ordered Sc₀.₂₅Ga₀.₂₅Al₀.₅N (P-42m), +1.2% biaxial strain in the (001) plane / PBEsol / shear modulus (VRH average) 76.35 GPa / VRH-averaged elastic modulus E 199.9 GPa / c11 242.7 GPa / c12 134.1 GPa / c13 149.0 GPa
D019 GaTi₃ (P6₃/mmc) / r²SCAN / r2SCAN plasma frequency 2.50 eV / line resistivity at 8 nm linewidth and 300 K (square cross-section, r2SCAN) 40.0 uOhm cm / electrical resistivity due to phonon scattering at 77 K, calculated with Ziman's formula and the r2SCAN functional 5.64 uOhm cm / temperature coefficient of the phonon-limited resistivity at room temperature in r2SCAN 0.38 % per K / Drude relaxation time at room temperature (r2SCAN) 15.2 fs / ratio of the largest to the smallest principal resistivity 2.89
GdCr₄O₁₂ (gadolinium chromium oxide) (R3) / r2SCAN+U / volume per atom 15.9 Å³/atom
intermetallic Ce₂Cr₂Mn₆Al₉ (R-3m) / r²SCAN / maximum local moment m_max 3.48 μ_B / saturation magnetic polarisation J_s 0.67 T / magnitude of the spin polarization at the Fermi level 57 %
beryllium-doped GaSb with a dopant concentration of 10^20.54 cm⁻³, grown at 700 °C and anion share 1 / HSE (33% exact exchange) defect energies in mass action (remark: in holes, at the solubility limit) / log₁₀(doping limit/cm⁻³) 20.12
Li₂TiN₂ (lithium titanium nitride) (Ibam) / HSE06 / net magnetization 0.00 μ_B/atom
bismuth oxysulfide (Bi₂O₂S) (Pnnm) / r2SCAN+rVV10 / maximum eigenvalue of the hole effective-mass tensor 21.49 m_e / splitting between the top two valence bands at the VBM 0.04 eV / minimum interband spacing to the next-higher band over near-edge electron states 0.62 eV / smallest energy separation to the next band among states near the valence band maximum 0.00 eV
SrPbS₂ (strontium lead sulfide) (R-3m) / r²SCAN / m_e* 0.33 m_e
Al₅GaP₆ (aluminum gallium phosphide) (P31m), +1.6% biaxial strain in the (0001) plane / PET-MAD-S 1.6 (machine-learned potential) / strain energy per atom 6.051 meV/atom / half-trace of the in-plane stress tensor (compression negative) 2.896 GPa
intermetallic Cu₈Sn (I4/mmm) / r²SCAN / enthalpy of formation 0.04 eV atom⁻¹
rhodium metal (Rh) / PBE / bulk modulus K 258 GPa; vs lab value: bulk modulus 267 GPa (polycrystal, 298 K)
niobium-doped MoS₂ with a dopant concentration of 10^18.7 cm⁻³, grown at 1100 °C and anion share 0.75 / r2SCAN / log₁₀ of the free-hole density n_h in cm⁻³ 18.19 / log10 of the solid solubility limit in atoms/cm³ 20.85 / supersaturation (μ − μ_sat) -1.17 eV
rutile-type ruthenium(IV) oxide, +0.75% uniaxial strain along [110] / PBEsol / volume per atom 10.3 Å³/atom; vs lab value: unstrained RuO2 (P42/mnm): volume 10.46 Å³/atom (diffraction)
Sc₃BeAl₃Ge₂ (scandium beryllium aluminum germanide) (P-62m) / PBEsol with the coupling to phonons / Sommerfeld coefficient 10.96 mJ/(mol K²)
langbeinite-type Cs₂Mg₂O₁₂W₃ / r²SCAN / volume per atom 17.1 Å³/atom; vs lab value: volume 16.94 Å³/atom (296 K, diffraction)
NaZnAs (sodium zinc arsenide) (P4/nmm), -2.25% biaxial strain in the (001) plane / PBEsol (remark: without LO-TO splitting) / top zone-centre optical mode 234 cm-1